| crystal | space group | system | experimental value | method | remark | result |
|---|---|---|---|---|---|---|
| amorphous Ti0.83Pb0.17Ox | - | - | - | r2SCAN+rVV10 | a learned potential made the glass | mass density 4.896 g cm⁻³; Young modulus 94.395 GPa; average cation CN 5.790; average distance between bonded atoms 2.078 Å; formation energy -3.072 eV per atom |
| CaGeNa2 | Pmmn | - | - | DFT-r2SCAN | - | effective mass of holes in the b direction 0.63 m_0; hole mass parallel to the c-axis 0.68 m_0; effective hole mass parallel to a 1.3 m_0 |
| IrMnRuSi | F-43m | - | - | DFT-r2SCAN | - | occupation n_3p per Si atom 2.8; normalized first moment of the occupied Si 3p projected density of states about E_F -5.26 eV |
| La5Ga2Te2 | Cmce | - | - | r2SCAN+rVV10 | - | Fermi-level density of states 0.56 per eV per atom |
| As2Cd | I4_122 | - | - | ensemble Monte Carlo (on r2SCAN's valleys corrected by HSE06) | - | (v_peak − v_d(2E_peak))/v_peak for electrons 28 %; electron peak velocity v_peak 0.83 10⁷ cm/s; E-field to attain 90% of max. electron velocity 12 kV/cm; MC-simulated electron mobility μ_n along the applied field 750 cm²/Vs; electron peak-velocity field 16 kV/cm; electron v_avg from x = 0 to 50 nm under an applied field of 100 kV/cm 2.62 10⁷ cm/s |
| GeO2Si2 | C2 | - | - | DFT-r2SCAN | - | net magnetization 0.0 μB/atom |
| Mg3Pt4Sc2 | C2/m | - | - | DFT-r2SCAN | - | plasma frequency 4.13 eV; root mean square (RMS) electron velocity on the Fermi surface 6.01 ×10⁵ m/s; ρ_0 × λ 18.9 ×10⁻¹⁶ Ω m²; lowest plasma frequency ω_p 3.15 eV; largest intraband plasma frequency 5.24 eV; electrical resistivity times electron mean free path (ρ·λ) for transport along the best axis 12.9 ×10⁻¹⁶ Ω m² |
| ordered Sr0.75Ca0.25H2 | I4/mmm | - | - | SevenNet-0 (machine-learned potential) | - | lowest q = 0 optical phonon frequency ν_opt (minus sign if imaginary) 105.2 cm^-1 |
| witherite (BaCO3) | Pnma | - | volume 15.19 Å³/atom (diffraction) | optB86b-vdW | - | mean atomic volume 15 A^3/atom |
| Co2IrW | Ama2 | substitutional manganese impurity at the cobalt site (next to 6 Co, 2 Ir and 4 W), substituted fraction x = 1/16 | - | HSE12s | - | electronic density of states near the Fermi level (within about 0.4 eV) 0.371 states/eV per atom; spin polarization P close to the Fermi level 32.80 %; maximum local spin moment 3.728 μB |
| LuN | Fm-3m | - | LuN (Fm-3m): highest zone-centre phonon 273 cm⁻¹ (film, far-infrared FTIR) | DFT-HSE06 | - | maximum phonon frequency ω_max at Γ (HSE06, no NAC) 224 cm^-1; HSE06 integrated intensity of the strongest infrared band 3786 km/mol per formula unit; volume-normalised total infrared band strength at the HSE06 level 140.72 km/mol per Å³; strongest IR line intensity normalized to the sum of all IR intensities, calculated with HSE06 100 %; HSE06 frequency of the most intense IR mode 224 cm^-1 |
| ordered Cs0.75K0.25H | Pm-3m | - | - | rev-vdW-DF2 | - | formation energy 0.0 eV per atom |
| KCdSb | P4/nmm | interstitial K, in the growth that favours it most | - | r2SCAN+rVV10 with HSE06 band edges | - | defect formation energy of the +1 charge state for E_F at the valence band edge 0.92 eV; defect formation energy of the 0 charge state for E_F at the valence band edge 1.28 eV |
| full-Heusler AuBiSr2 | - | - | - | r2SCAN+rVV10 | - | c_V(298 K) 0.169 J g⁻¹ K⁻¹ |
| Cl6CsPbPu | C2 | - | - | r2SCAN+U | - | EFG tensor eigenvalue V_zz for Cs -1.48 ×10²¹ V/m²; Cs-site field-gradient asymmetry parameter 0.41; abs(C_Q) for Cs 0.123 MHz; maximum cesium nuclear quadrupole resonance (NQR) frequency 0.026 MHz; EFG tensor eigenvalue V_zz for Pb 3.60 ×10²¹ V/m²; Pb-site field-gradient asymmetry parameter 0.31 |
| Al2Mg2Zn3 | C2/m | - | - | DFT-r2SCAN | - | EFG tensor eigenvalue V_zz for Mg -0.10 ×10²¹ V/m²; Mg-site field-gradient asymmetry parameter 0.88; abs(C_Q) for Mg 0.479 MHz; maximum magnesium nuclear quadrupole resonance (NQR) frequency 0.129 MHz; EFG tensor eigenvalue V_zz for Al -0.44 ×10²¹ V/m²; Al-site field-gradient asymmetry parameter 0.66 |